First-principles data

Formula & Space group & System & measured & Method & Remark & Result \\
\hline
ZrV$_{2}$ & #194 & - & - & r2SCAN & - & energy of formation 0.05 eV/atom \\
scandium dioxide (ScO$_{2}$) & #12 & - & - & r2SCAN & - & field gradient Vzz (Sc) 0.90 ×10²¹ V/m²; field gradient's asymmetry (Sc) 0.50; quadrupole coupling size (Sc) 4.81 MHz; highest NQR line (Sc) 1.00 MHz \\
Rb$_{4}$OCl & #15 & - & - & r2SCAN+rVV10 & - & electrons outside the atoms per formula unit 0.08 \\
NiCu$_{2}$Zn & #123 & - & - & r2SCAN & - & highest mode slope 3.6 cm-1/GPa; highest mode Gruneisen parameter 2.28; least Gruneisen parameter of modes from 50 cm-1 1.81; bulk modulus 167 GPa \\
Ca$_{3}$In$_{2}$As$_{4}$ & #58 & hole carriers & - & r2SCAN+SOC & The undoped crystal's own electrons and holes change the coefficient by 10 μV/K or more up to 10¹⁸ per cm³ at 900 K, and the second set's often at heavier doping and lower temperature too. Those values hang on the gap, and on giving electrons and holes the same relaxation time. r2SCAN usually makes a gap too narrow. HSE06 gives these bands a gap of 0.82 eV & Seebeck coefficient at 600 K (doping 1e+18 per cm³) 459 μV/K; Seebeck coefficient at 600 K (doping 1e+19 per cm³) 271 μV/K; Seebeck coefficient at 600 K (doping 1e+20 per cm³) 126 μV/K; Seebeck coefficient at 600 K (doping 1e+21 per cm³) 60 μV/K \\
amorphous La$_{2}$Si$_{2}$O$_{7}$ & - & Mg$_{i}$, mean over sites & - & HSE06 & this method failed its lab check; a learned potential made the glass & transition level above valence band (+2/+1) 4.74 eV; transition level below conduction band (+2/+1) 1.09 eV; transition level above valence band (+1/0) 4.44 eV; transition level below conduction band (+1/0) 1.40 eV; transition level above valence band (+2/0) 4.59 eV; transition level below conduction band (+2/0) 1.25 eV \\
Ca3(BO3)2 & R-3c & (10-11) surface, ending in O over CaBO, from the bulk band edges & - & r2SCAN & - & surface electron affinity -1.63 eV \\
CuCoTe4 & C2/m & - & - & r2SCAN & - & permittivity at 633 nm (ε1) -7.0; permittivity at 633 nm (ε2) 23 \\
BiSbAs$_{2}$ & #160 & -1% uniaxial strain along [1-100] & - & rVV10 & without LO-TO splitting & top optical phonon 203 cm-1 \\
(H3O)Fe(AsF6)2F & Pnma & - & - & r2SCAN+U+rVV10 & - & net moment 0.00 μB/atom \\
La$_{6}$RuTe$_{5}$ & #12 & - & - & r2SCAN+rVV10 & - & states at the Fermi level per eV per atom of its element (La 5d) 0.66; states at the Fermi level per eV per atom of its element (La 4f) 0.090; states at the Fermi level per eV per atom of its element (Ru 4d) 0.33; states at the Fermi level per eV per atom of its element (Te 5s) 0.002; states at the Fermi level per eV per atom of its element (Te 5p) 0.058 \\
Co$_{3}$IrSb$_{4}$TeSe$_{3}$ & #146 & - & - & MS2 & - & mean electron mass 2.79 m_e \\
Ag$_{14}$AuZn & #38 & - & - & r2SCAN & - & states at the Fermi level 0.26 per eV per atom \\
WAl$_{5}$ & #155 & - & - & PBEsol & - & lowest optical phonon at the zone centre (negative if imaginary) 153.8 cm⁻¹ \\
ytterbium phosphate (YbPO$_{4}$) & #141 & - & highest zone-centre phonon = 1065 cm⁻¹ (295 K, micro-Raman) & revPBE & without LO-TO splitting & top optical phonon 985 cm-1 \\
Mg$_{7}$NiSi$_{4}$O$_{16}$ & #2 & - & - & r2SCAN+U & - & net moment 0.07 μB/atom \\
gillespite-type CaCrSi$_{4}$O$_{10}$ & - & - & - & r2SCAN+U & - & energy above hull 24 meV/atom; density 2.93 g/cm³ \\
Sc$_{4}$Hf$_{2}$Tc$_{3}$Al$_{3}$ & #164 & - & - & r2SCAN, with independent particles & - & film's extinction coefficient k at 365 nm 3.10; film's refractive index n at 365 nm 3.38 \\
Fe$_{3}$Co & #65 & - & - & r2SCAN & - & permittivity at 633 nm (ε1) -4.2; permittivity at 633 nm (ε2) 19 \\
LiCa$_{2}$NS & #123 & - & - & PET-MAD-S 1.6+D3(BJ) (machine-learned potential) & - & elastic constant C44 41.75 GPa; Poisson's ratio (Hill average) 0.188; longitudinal speed of sound in a polycrystal 7.489 km/s; transverse speed of sound in a polycrystal 4.641 km/s; elastic Debye temperature 589.6 K \\
ordered Sr$_{0.5}$Ca$_{0.5}$MgAu$_{2}$ & #166 & - & - & r2SCAN & - & energy of formation -0.70 eV/atom \\
Hf2V3Al & R-3m & - & - & r2SCAN & - & shear modulus 54.1 GPa; Young's modulus 140 GPa; Poisson ratio 0.29; density 8.74 g/cm³; hydrostatic bulk modulus 111 GPa; universal anisotropy index 0.66 \\
Fe(SO$_{4}$)$_{2}$ & #12 & - & - & r2SCAN+U+rVV10 & - & energy above hull 153 meV/atom; density 2.95 g/cm³ \\
C14H12BrNO2 & Pc & - & - & r2SCAN+rVV10 & - & mean Bader charge (C) 0.18 e; mean Bader charge (H) 0.11 e; mean Bader charge (O) -1.19 e; mean Bader charge (N) -1.32 e; mean Bader charge (Br) -0.10 e \\